Simulation summary

## monoclinic hafnium(IV) oxide, carbon–tungsten complex (C_O–W_Hf)
r2SCAN results
remark: C_O–W_Hf can rearrange into a lower defect
(2+/0) defect level above the top of the valence band: 1.42 eV
(0/1-) defect level above the top of the valence band: 3.53 eV
(1-/2-) defect level above the top of the valence band: 4.24 eV
(2-/3-) defect level above the top of the valence band: 4.82 eV

## RbAuUSe3 (Cmcm), Se 3d core level, reference: 2H-NbSe2, in space group 194
r2SCAN results
binding energy with respect to EF: 53.61 eV
BE shift: 0.51 eV
initial-state contribution to the binding energy shift: 0.23 eV
core-hole screening contribution to the binding energy shift: 0.28 eV

## monoclinic C₈H₁₀O₈P₂U (P2₁/c)
r2SCAN+rVV10 results
K/μ: 1.45
longitudinal sound velocity: 3.70 km/s
transverse sound velocity: 2.22 km/s
average sound velocity: 2.45 km/s
Debye temperature: 332 K
lower limit of lattice thermal conductivity: 0.93 W/mK

## trigonal YGa₃Al₂ intermetallic (P-3m1), neutral missing gallium atom (v_Ga) (10-fold site), 36-atom cell, chemical potentials of the pure elements
r2SCAN results
remark: doubtful
ΔEf: 1.5 eV

## orthorhombic gold aluminum sulfide AuAlS₂ (Pccm)
LDA results
remark: doubtful: it includes the strain energy of another functional's geometry
ΔEf: -0.7 eV atom⁻¹

## monoclinic lanthanum orthoantimonate (C2/c), T/K = 600
r2SCAN results
frequency below which phonons contribute 50% of κL: 66 cm-1
frequency below which phonons contribute 90% of κL: 259 cm-1

## CaTe (F-43m)
r2SCAN+rVV10 results
bulk modulus B0: 28 GPa
expt.: CaTe (Fm-3m): bulk modulus = 41.8 GPa (high-pressure X-ray diffraction)

## triclinic PdS₆Br₂ (P-1)
r2SCAN+rVV10 results
mh* at 26° from [1−11]: 0.87 m₀
mh* at 12° from [11−1]: 1.9 m₀
mh* at 15° from [011]: 2.7 m₀

## tetragonal WIr₂Pt₂ intermetallic (P4/m), 1:1 superlattice
rSCAN results
mean density of states in a window of roughly ±0.4 eV centred on EF: 0.949 states/eV per atom

## tetragonal Ga₂GeSe (I-42d)
r2SCAN shifted to the HSE06 gap results
ordinary index no at 589 nm (E ⊥ c): 4.03
nc(589 nm): 4.34

## rhombohedral zinc indium arsenide Zn₄InAs₃ (R-3m), electrons in the conduction band
HSE06 with spin–orbit coupling results
max. power factor/τ (T = 300 K): 1.8 ×10¹⁰ W/(m K² s)
max. power factor/τ (T = 600 K): 7.0 ×10¹⁰ W/(m K² s)
max. power factor/τ (T = 900 K): 15 ×10¹⁰ W/(m K² s)

## monoclinic lithium calcium gallium nitride LiCaGaN₂ (P2₁/c)
r2SCAN results
me* (3° from a*): 0.26 m₀
electron effective mass along a direction 3° from [001]: 0.32 m₀
me* along b: 0.34 m₀

## Sr2NF (R3m)
r2SCAN results
remark: elastically unstable
density ρ: 4.54 g cm⁻³

## rhombohedral Sc₂CuZn₃ intermetallic (R-3m)
PET-OMat-S (machine-learned potential) results
lowest ω_opt(Γ) (< 0 if imaginary): 86.59 cm-1

## trigonal cesium lead cadmium chloride Cs₃Pb₂CdCl₉ (P-3m1)
r2SCAN+rVV10 results
dNN(Cd–Cl): 2.60 angstrom
dNN(Pb–Cl): 2.80 angstrom
dNN(Cs–Cl): 3.85 angstrom

## hexagonal lanthanum tin arsenide La₅Sn₃As (P6₃/mcm)
r2SCAN results
EFG Vzz (Sn): 10.8 ×10²¹ V/m²
(Vxx − Vyy)/Vzz at the Sn site: 0.01
EFG Vzz (As): -2.57 ×10²¹ V/m²
(Vxx − Vyy)/Vzz at the As site: 0.00
modulus of the arsenic nuclear quadrupole coupling e²Qq/h: 19.3 MHz
highest As NQR frequency: 9.67 MHz